Simulation summary

monoclinic Zr₂Fe₁₂Si₅ (C2) | r2SCAN | maximum atomic magnetic moment μ_max 2.84 Bohr magnetons | magnetization 1.24 T | modulus of the electron spin polarization P(E_F) 13 % | min(E_non-FM) − E_FM 41 meV per magnetic atom
CuTa(BO3)2 (P-1) | HSE06 | total magnetic moment per atom 0.00 μB/atom
rock-salt AgBr (Fm-3m), at 2 GPa | PBE+D3(BJ) | V/N 23.0 A^3/atom; vs measured: AgBr (Fm-3m) at ambient pressure: volume = 24.04 Å³/atom (diffraction)
B2 MgAg (Pm-3m), biaxial ε_∥ = +3%, (001) plane | PBEsol (remark: doubtful: the k-mesh, or the interpolation on it, may be too coarse) | average in-plane stress (tensile positive) 2.690 GPa
B2 PdCu (Pm-3m) | PBE | V/N 13.7 A^3/atom; vs measured: volume = 13.34 Å³/atom (diffraction)
trigonal CaMg₂Bi₂ (P-3m1) | PBEsol | minimum optical phonon frequency ω_min at the Γ point (imaginary modes negative) 57.59 cm-1 | isotropic average of the lattice thermal conductivity tensor at 300 K 3.839 W m-1 K-1 | κ_L perpendicular to c at 300 K 3.773 W m-1 K-1 | κ_L along the c axis at 300 K 3.971 W m-1 K-1 | mean κ_lat of the monoisotopic crystal at T = 300 K 3.857 W m-1 K-1; vs measured: thermal conductivity = 2.9 W/(m K) (polycrystal, 302 K, less the electrons' part)
CaGdFeH6 (F-43m) | r2SCAN | calculated band gap 0.00 eV
tetragonal LiMnSb (P4₂22) | r2SCAN | maximum atomic magnetic moment μ_max 4.29 Bohr magnetons | magnetization 0.00 T | min(E_non-FM) − E_FM -242 meV per magnetic atom
tetragonal Pb₂MgSe₂Te (I4/mmm) | r2SCAN | V/N 28.4 A^3/atom
Pd2Ni2GeSi3 (Pm), neutral Ge interstitial, 32-atom cell, from the pure elements | vdW-DF-cx (remark: doubtful: it includes the strain energy of another functional's geometry) | ΔE_f 2.27 eV
trigonal Nb₂NSe₂ (P-3m1) | r2SCAN+D4 | theoretical density 6.80 g/cc | formation energy with respect to competing phases 89 meV per atom | density of states at the Fermi level 0.42 per eV per atom
hexagonal close-packed rhenium | PBEsol | theoretical density 21.24 g/cc | mean nearest-neighbour (NN) spacing 2.731 Å | cell parameter a 2.751 Å | cell parameter along the c axis 4.442 Å | mean distance d_avg of the 12 nearest atoms from the Re site 2.741 Å; vs measured: density = 21.02 g/cm³ (at STP), a = 2.761, c = 4.458 Å (hcp, 293 K)
trigonal MgCd₂As₂ (P-3m1) | r2SCAN | maximum eigenvalue of the hole effective-mass tensor 0.71 m0 | hole density-of-states effective mass 1.56 m0 | VB1–VB2 splitting at the VBM 0.18 eV | smallest energy separation to the next band among states near the valence band maximum 0.00 eV | contrast between the preferred directions of electrons and holes 1.7 | larger of the average electron and hole effective masses 0.55 m0
tetragonal Cs₂TlICl₄ (P4/mmm) | r2SCAN | V/N 43.4 A^3/atom
orthorhombic BaIn₄Te (Cmmm) | a learned potential, on a structure that the potential relaxed and DFT didn't | mean atomic volume of the structure optimised with a machine-learned potential and not with DFT 31.02 A^3/atom | MLIP formation energy (MLIP-relaxed structure, no DFT relaxation) -0.641 eV per atom | MLIP energy above competing phases (MLIP-relaxed structure, no DFT relaxation) 57 meV per atom
CeRh3B (Pm-3m) | PBEsol | V/N 14.6 A^3/atom; vs measured: volume = 14.56 Å³/atom (diffraction)
tetragonal InAl₂N₃ (I-4m2), at the lattice parameters of GaAl₂N₃ | PBE | calculated band gap 2.24 eV
Ta5Si2B (Fmmm) | PBE | E_f -0.63 eV per atom
orthorhombic CsErO(OH)₂ (Cmc2₁) | r2SCAN | theoretical density 5.70 g/cc | formation energy with respect to competing phases 117 meV per atom
PbGeO3 (P-31c) | r2SCAN+rVV10 | bulk modulus 47 GPa; vs measured: PbGeO3 (Pm-3m): bulk modulus = 196 GPa (powder, Birch-Murnaghan fit to diamond-anvil-cell P-V data)
tetragonal Ra₂CrWO₆ (I4/mmm) | r2SCAN+U+rVV10 | theoretical density 9.21 g/cc
TiRuGe (P4/nmm) | PBEsol | minimum optical phonon frequency ω_min at the Γ point (imaginary modes negative) 134.1 cm-1 | phonon contribution to the basal-plane electrical resistivity at 300 K 32.82 uOhm cm | ρ_c (phonon-limited, 300 K) 42.29 uOhm cm | EPC constant λ 0.318 | electron mean free path at 300 K 6.073 nm
cubic hafnium(III) nitride (HfN) (Fm-3m), at the lattice parameters of HfC | PBEsol (remark: doubtful) | EPC constant λ 0.881
tolovkite (IrSbS) (P2₁3) | r2SCAN | theoretical density 10.25 g/cc | formation energy with respect to competing phases -109 meV per atom | energy of cohesion 4.77 eV per atom; vs measured: density = 10.5 g/cm³ (tolovkite)